DFT results

At the PBEsol+DMFT at 600 K level, monoclinic CoWO4·H2O in C2/m, monoclinic (double counting: following, kelvin: 600) shows a magnetic ions' share of the states at the poorer edge of the gap by DMFT, taken as 0 if there is no gap or a wide band sets it of 0.0 %.
At the r2SCAN+rVV10 level, a substitutional iron impurity at the gallium site (Fe<sub>Ga</sub>) (site 2 of 2) in In<sub>3</sub>Ga<sub>2</sub>AlN<sub>6</sub> in P3m1, No. 156 (1-in-6 replacement) shows a net spin moment of the cell of 5 μB and a largest spin moment on one atom of 3.592 μB.
Experiment gives BaSrTi2O6 (alloy, Pm-3m) a smallest direct gap of 3.96 eV (film, optical transmittance). At the r2SCAN level, BaSrTi<sub>2</sub>O<sub>6</sub> (BST50) in P6<sub>3</sub>/mmc, No. 194 shows a computed least direct gap of 2.18 eV.
As measured, AuBr (P42/ncm) has a formation enthalpy of -14 kJ/mol, or -0.07255 eV/atom (powder, 298.15 K, evaluated thermochemical table). At the HSE06+D3 level, AuBr in P42/ncm shows an energy of formation of -0.04 eV/atom.
According to HSE06, KCu3Te2 in C2/m has a computed band gap of 1.43 eV.
According to PBEsol+DMFT at 600 K with a fixed double counting, Co<sub>2</sub>Pd<sub>2</sub>Be in I4/mmm, No. 139 (double counting: fixed, kelvin: 600) has a magnetic ions' share of the states at the poorer edge of the gap by DMFT, taken as 0 if there is no gap or a wide band sets it of 0.0 %.
Experimentally, MgO (Fm-3m) has a volume of 9.35 Å³/atom (300 K, diffraction). At the PBE level, wurtzite magnesia shows a volume of 12.2 Å³/atom.
According to vdW-DF3-opt2, RbNaO in R-3m has an exfoliation energy of 7.5 meV/Å².
According to PBE+D3(BJ), a free-standing 2D crystal of Bi<sub>2</sub>Sb<sub>4</sub>Te<sub>9</sub> in C2/m, No. 12 (number of layers: 1) has a surface ionization energy of 4.97 eV.
When unstrained HfB2 (P6/mmm) is measured, the resistivity is 11 μΩ cm. According to PBEsol, hexagonal hafnium diboride (uniaxial ε_[0001] = -2.4%, ε<sub>⊥</sub> = 0) has a phonon-limited resistivity at 300 K of 4.4 μΩ cm.
According to r2SCAN, CeMgRu<sub>2</sub>B<sub>8</sub> in Amm2, No. 38 has a density of 6.27 g/cm³, an energy above competing phases of 55 meV/atom, a cohesive energy of 6.08 eV/atom and a states at Fermi level of 0.23 per eV per atom.
According to r2SCAN+rVV10, La<sub>4</sub>PI<sub>5</sub> in C2/c, No. 15 has a net moment of 0.00 μB/atom.